orthorhombic Al1 As3 Ba3 (Cmce, No. 64); DD-r²SCANH with spin-orbit coupling; calculated Eg 1.44 eV
triclinic Ag1 Cu1 F8 Tl2 (P-1, No. 2); r²SCAN+U; calculated Eg 0.00 eV
monoclinic ordered W0.6Mo0.4S1.2Se0.8 (Cm, No. 8), 2D sheet, 2L; TASK; calculated Eg 1.47 eV
Zn2OS (I-42d); HSE06; calculated Eg 2.48 eV; vs measured: ZnO0.5S0.5 (alloy): band gap 2.6 eV (films by pulsed laser deposition and ALD)
trigonal Ba1 O9 Sn2 Sr2 Zr1 (P3m1, No. 156); HSE06; calculated Eg 4.83 eV
cubic Xe (Im-3m, No. 229); rVV10; calculated Eg 5.73 eV; vs measured: Xe (solid, Fm-3m): band gap 9.33 eV
trigonal ordered CrS1.5Se0.5 (P3m1, No. 156), under biaxial strain of +0.5% in the (0001) plane; HSE12; calculated Eg 0.70 eV
orthorhombic Ba1 O3 Zn2 (Pna2_1, No. 33); DD-r²SCANH with spin-orbit coupling; calculated Eg 4.62 eV
rhombohedral ordered Cd0.4Zn0.6S0.4Se0.6 (R3m, No. 160); r²SCAN50; calculated Eg 4.32 eV
triclinic Ba3 O9 Sb2 Sr1 (P-1, No. 2); HSE06; calculated Eg 5.13 eV
tetragonal Ga1 N3 Sc2 (I4/mmm, No. 139), biaxially strained by +2% in the (001) plane, cell otherwise fixed; ωB97X; calculated Eg 6.34 eV
AcPuN3 (C2/m); HSE06; calculated Eg 1.72 eV
monoclinic Bi2 K3 Np1 S6 (C2/m, No. 12); HSE06; calculated Eg 2.10 eV
CoPt2Ni9 (P-3m1), -1% biaxial strain in the (0001) plane; HSE06; calculated Eg 0.00 eV
trigonal ordered Sc0.5Ga0.5Y3N4 (P3m1, No. 156); HSE06; calculated Eg 2.05 eV
CuPt-ordered InAs0.5Sb0.5, at 4 GPa; HSE06; calculated Eg 0.00 eV; vs measured: InAs0.5Sb0.5 (alloy, zinc blende, F-43m): band gap 0.11 eV (film, 5 K, magneto-infrared transmission)